Calculated properties

r²SCAN+rVV10 predicts that FrZnCmTe3 [Cmcm] has a computed band gap of 1.80 eV.

DD-RSH-CAM gives CdI2-type SiS2 (pressurized to 1.5 GPa) a computed band gap of 2.33 eV.

HSE06 gives LiTaO3 [Pnma] (pressurized to 3 GPa) a computed band gap of 4.35 eV. Experimentally, LiTaO3 (R3c) at ambient pressure has a band gap of 4.8 eV (powder, UV-vis diffuse reflectance).

r²SCAN+rVV10 predicts that In4As2S3 [P1] has a computed band gap of 1.21 eV.

PBE0-1/3 gives InAl2NP2 [Imm2] (under biaxial strain of -1.5% in the (001) plane) a computed band gap of 2.92 eV.

r²SCAN+U gives GdCuO2 [R-3m] a computed band gap of 3.28 eV.

HSE06 predicts that C5H8N4O3 [P21] has a computed band gap of 3.47 eV.

evGW0@r²SCAN gives Sr2OTe [P4/nmm] (pressurized to 4 GPa) a computed band gap of 3.24 eV.

HSE06 gives Ag2WO4 [Pnn2] a computed band gap of 3.33 eV. Experimentally, it has an optical gap of 3.22 eV (at an unstated temperature, on a commercial sample).

HSE06 predicts that CsBiMnCl6 [P312] has a computed band gap of 4.72 eV.

HSE06 predicts that Cd3HgSe4 [P-43m] has a computed band gap of 1.08 eV.

r²SCAN gives alpha′-Ag3In [Pm-3m] (+3.38% shear strain between [001] and [110]) a computed band gap of 0.00 eV.